Task: estimate the PET-OMAD-S (machine-learned potential) result for Lu2YNa3S6 in C2/m.
Answer: volume 21.5 Å³ per atom

Q: What does DFT-r2SCAN give for BiHfCa in P4/nmm?
A: The volume is 27.3 Å³ per atom.

Task: estimate the r2SCAN+rVV10 result for SnCuRb3O5 in P21/m.
Answer: volume 18.9 Å³ per atom

Task: estimate the r2SCAN+rVV10 result for PtSeS in F-43m.
Answer: volume 21.8 Å³ per atom

Task: estimate the DFT-r2SCAN result for CuMgP in P63/mmc.
Answer: volume 15.5 Å³ per atom

In experiments on SrF2 (Fm-3m), the volume is 15.54 Å³/atom (diffraction).
Task: estimate the DFT-PBEsol result for cubic strontium fluoride in Fm-3m.
Answer: volume 16.0 Å³ per atom

Task: estimate the DFT-r2SCAN result for Li3DyS3 in P-31m.
Answer: volume 19.1 Å³ per atom

Task: estimate the DFT-r2SCAN result for Cd5AgNa2 in I4/mmm.
Answer: volume 21.9 Å³ per atom

Task: estimate the DFT-r2SCAN result for NaHfF5 in Cmcm.
Answer: volume 14.3 Å³ per atom

Task: estimate the r2SCAN+rVV10 result for Zn2Se4O9 in P-1.
Answer: volume 13.9 Å³ per atom

As measured, MgS (Fm-3m) has a volume of 17.61 Å³/atom (diffraction).
Task: estimate the DFT-PBE result for rock-salt magnesium sulphide.
Answer: volume 17.9 Å³ per atom

Task: estimate the DFT-r2SCAN result for Rh2SrSbAs in I4mm.
Answer: volume 21.6 Å³ per atom

Q: What does r2SCAN+U give for ilmenite-type zinc metatitanate?
A: The volume is 10.3 Å³ per atom.

Task: estimate the DFT-r2SCAN result for CsCl-type RuSi in Pm-3m.
Answer: volume 12.4 Å³ per atom

Q: What does DFT-PBEsol give for BaRaN2H2 in P4mm?
A: The volume is 17.7 Å³ per atom.

When W (Im-3m) is measured, the volume is 15.85 Å³/atom (diffraction).
Q: What does DFT-PBEsol give for tungsten (W) in Im-3m?
A: The volume is 15.7 Å³ per atom.